ThCaN<sub>2</sub> (space group R-3m) by DFT-HSE06 → computed minimum vertical gap between the valence and conduction bands 2.24 eV
Sc<sub>2</sub>ZnS<sub>4</sub> (space group Fd-3m) by DFT-HSE06 → computed minimum vertical gap between the valence and conduction bands 1.54 eV [experiment: optical gap = 2.1 eV (at 300 K, by optical measurement)]
Ba2Ag2Pb (space group Immm) by DFT-r2SCAN → mass density 7.24 g cm⁻³, formation energy ΔE<sub>cp</sub> relative to the most competing phases 34 meV per atom, cohesive energy (E<sub>coh</sub>) 2.98 eV/atom, electronic density of states at the Fermi level N(E<sub>F</sub>) 0.20 per eV per atom
HgCuSeCl (space group Pbam) by r2SCAN+D4 → electron density-of-states effective mass 0.39 mₑ, minimum energy separation to the next conduction band for states near the CBM 0.20 eV, m*<sub>e</sub> along the lightest axis 0.33 mₑ, effective electron mass m<sub>n</sub>* in the direction of largest mass 0.59 mₑ, splitting between the lowest and next conduction bands at the conduction band minimum 0.26 eV, m*<sub>DOS</sub>,h 3.24 mₑ
RhLiF<sub>4</sub> (space group Cmmm), temperature: 300 by DFT-r2SCAN → r2SCAN Boltzmann-transport lattice thermal conductivity κ<sub>l</sub> along the best-conducting direction at 300 K 23.77 W/(m K), κ<sub>lat</sub> along the lowest-conductivity axis (T = 300 K, r²SCAN) 2.17 W/(m K), maximum-to-minimum directional phonon thermal conductivity ratio at 300 K from the r²SCAN functional 11.0, isotopically pure average lattice thermal conductivity at 300 K (r2SCAN, BTE) 11.49 W/(m K), mean phonon Γ/ω (r2SCAN, 300 K) 3.3 %, coherence fraction κ<sub>C</sub>/(κ<sub>P</sub> + κ<sub>C</sub>) at 300 K from r2SCAN BTE calculations 2 %
B2 ZnAu (space group Pm-3m) by PET-OMAD-S (machine-learned potential) → mean atomic volume 15.3 Å3/atom [experiment: volume = 15.58 Å³/atom (diffraction)]
Cd<sub>5</sub>CaO<sub>6</sub> (space group P-62m) by MACE-MPA-0 (machine-learned potential) → arithmetic mean of the Voigt and Reuss shear moduli 24.51 GPa, Young's modulus (Voigt–Reuss–Hill average) 67.80 GPa
fcc copper, [111] axis strained uniaxially by +1% by GFN1-xTB (tight binding) → mean atomic volume 14.0 Å3/atom [experiment: unstrained Cu (Fm-3m): volume = 11.81 Å³/atom (diffraction)]
In6Se7 (space group P21/m), -1% uniaxial strain along [100] by DFT-r2SCAN → strain energy 0.468 meV per atom, longitudinal stress in uniaxial tension (+) or compression (−) -0.553 GPa
Ni2SeTe (space group P4mm), sheet, 3 layers by PBE+D3(BJ) → cleavage energy E<sub>cl</sub> 0.96 J m⁻²
OsNb<sub>3</sub> (space group Pm-3n), lattice fixed to that of Mo<sub>3</sub>Os by DFT-r2SCAN → N(E) within ~0.2 eV of E<sub>F</sub> 0.579 states/eV per atom
Al<sub>2</sub>Be<sub>3</sub>Ni (space group Cmcm) by DFT-PBEsol → mass density 3.75 g cm⁻³, electronic density of states at the Fermi level N(E<sub>F</sub>) 0.18 per eV per atom